Computed values

r²SCAN predicts that orthorhombic LuPtAl (space group Pnma) has a convex hull distance ΔE_hull of 0.0 meV atom⁻¹, a cohesive energy per atom of 5.79 eV/atom, a DOS(E_F) of 0.39 per eV per atom, an unenhanced Sommerfeld coefficient γ of 2.73 mJ/(mol K²), a theoretical density of 11.75 g cm⁻³ and an energy of formation including the spin-orbit interaction of -1.251 eV/atom.
r²SCAN gives orthorhombic Ba7Tl3O2 (space group Cmmm) a convex hull distance ΔE_hull of 11 meV atom⁻¹, a cohesive energy per atom of 3.41 eV/atom, a DOS(E_F) of 0.53 per eV per atom, an unenhanced Sommerfeld coefficient γ of 15.1 mJ/(mol K²), a theoretical density of 6.67 g cm⁻³ and an energy of formation including the spin-orbit interaction of -1.253 eV/atom.
PBEsol+DMFT predicts that tetragonal ordered Ba1.5Ca0.5Ti2O5 (space group I4/mmm) (in the Ba3EuTi4O10 lattice) has an electronic specific heat coefficient of 16.263 mJ/(mol K²).
r²SCAN gives rhombohedral bismuth scandium oxide (BiScO3) (space group R3c) a lattice vibrational entropy at 50 K of 12.0 J/(mol K), a lattice vibrational entropy at 100 K of 34.0 J/(mol K), a lattice vibrational entropy at 200 K of 79.0 J/(mol K), a lattice vibrational entropy at 298 K of 116.5 J/(mol K), a lattice vibrational entropy at 600 K of 194.5 J/(mol K) and a lattice vibrational entropy at 1000 K of 256.0 J/(mol K).
r2SCAN+rVV10 predicts that amorphous Ge22Sb10Te29Se39 (at.%) (remark: a learned potential made the glass) has a phonon entropy S_ph (T = 300 K) of 5.30 k_B per atom and a ZPE of 23.8 meV atom⁻¹.
r²SCAN predicts that orthorhombic SrIrGa3Al (space group Pmma) has a convex hull distance ΔE_hull of 106 meV atom⁻¹, a cohesive energy per atom of 4.09 eV/atom, a DOS(E_F) of 0.24 per eV per atom, an unenhanced Sommerfeld coefficient γ of 3.36 mJ/(mol K²), a theoretical density of 7.33 g cm⁻³ and an energy of formation including the spin-orbit interaction of -0.585 eV/atom.
r2SCAN+rVV10 predicts that amorphous SnO2–Ga2O3–In2O3–WO3 (60.3 mol% SnO2, 14.1 mol% Ga2O3, 14.1 mol% In2O3, 11.5 mol% WO3) (remark: a learned potential made the glass) has a phonon entropy S_ph (T = 300 K) of 2.42 k_B per atom and a ZPE of 68.7 meV atom⁻¹.
r2SCAN+rVV10 predicts that monoclinic gallium sesquisulfide (Ga2S3) (space group Cm) has a lattice vibrational entropy at 50 K of 16.0 J/(mol K), a lattice vibrational entropy at 100 K of 46.0 J/(mol K), a lattice vibrational entropy at 200 K of 101.0 J/(mol K), a lattice vibrational entropy at 298 K of 142.5 J/(mol K), a lattice vibrational entropy at 600 K of 224.0 J/(mol K) and a lattice vibrational entropy at 1000 K of 286.5 J/(mol K). As measured, Ga2S3 (Cc) has a standard entropy of 34 cal/(mol K) (298 K).
r²SCAN predicts that NdCu4Al8 (space group I4/mmm) has a convex hull distance ΔE_hull of 0.0 meV atom⁻¹, a DOS(E_F) of 0.24 per eV per atom, an unenhanced Sommerfeld coefficient γ of 7.4 mJ/(mol K²) and a theoretical density of 5.15 g cm⁻³.
r²SCAN predicts that tetragonal SrAu2GaSn (space group I-4m2) has a convex hull distance ΔE_hull of 53 meV atom⁻¹, a cohesive energy per atom of 3.51 eV/atom, a DOS(E_F) of 0.40 per eV per atom, an unenhanced Sommerfeld coefficient γ of 4.75 mJ/(mol K²), a theoretical density of 9.46 g cm⁻³ and an energy of formation including the spin-orbit interaction of -0.575 eV/atom.
r²SCAN predicts that hexagonal La10Ge3Bi3 (space group P-62m) has a convex hull distance ΔE_hull of 72 meV atom⁻¹, a cohesive energy per atom of 4.49 eV/atom, a DOS(E_F) of 0.65 per eV per atom, an unenhanced Sommerfeld coefficient γ of 24.3 mJ/(mol K²), a theoretical density of 7.08 g cm⁻³ and an energy of formation including the spin-orbit interaction of -0.873 eV/atom.
r²SCAN predicts that rhombohedral La4Ag2AuIn (space group R-3m) has a convex hull distance ΔE_hull of 13 meV atom⁻¹, a cohesive energy per atom of 3.93 eV/atom, a DOS(E_F) of 0.81 per eV per atom, an unenhanced Sommerfeld coefficient γ of 15.20 mJ/(mol K²), a theoretical density of 7.95 g cm⁻³ and an energy of formation including the spin-orbit interaction of -0.524 eV/atom.
r2SCAN+U gives Ce3AmV4O16 (space group P-4m2) a convex hull distance ΔE_hull of 0.0 meV atom⁻¹, a DOS(E_F) of 0.47 per eV per atom, an unenhanced Sommerfeld coefficient γ of 26.6 mJ/(mol K²), a theoretical density of 5.30 g cm⁻³ and a Fermi-level DOS including spin-orbit effects of 0.44 per eV per atom.
r²SCAN predicts that monoclinic Zn2Sb (space group C2/m) has a convex hull distance ΔE_hull of 157 meV atom⁻¹, a cohesive energy per atom of 1.72 eV/atom, a DOS(E_F) of 0.32 per eV per atom, an unenhanced Sommerfeld coefficient γ of 2.28 mJ/(mol K²), a theoretical density of 7.02 g cm⁻³ and an energy of formation including the spin-orbit interaction of 0.108 eV/atom.
PBEsol+DMFT predicts that cubic NbRuCoAl (space group F-43m) has an electronic specific heat coefficient of 20.740 mJ/(mol K²).
r²SCAN predicts that tetragonal uranium tetraboride (UB4) (space group P4/mbm) has a convex hull distance ΔE_hull of 0.0 meV atom⁻¹, a cohesive energy per atom of 6.61 eV/atom, a DOS(E_F) of 0.11 per eV per atom, an unenhanced Sommerfeld coefficient γ of 1.35 mJ/(mol K²), a theoretical density of 9.25 g cm⁻³ and an energy of formation including the spin-orbit interaction of -0.569 eV/atom. When it is measured, the cohesive energy is 6.36 eV per atom (tetragonal, atomization energy from thermochemical data at 298 K), the Sommerfeld coefficient is 24.9 mJ/(mol K²), the density is 9.32 g/cm³ (298 K) and the formation enthalpy is -58.7 kcal/mol, or -0.509 eV/atom (298 K).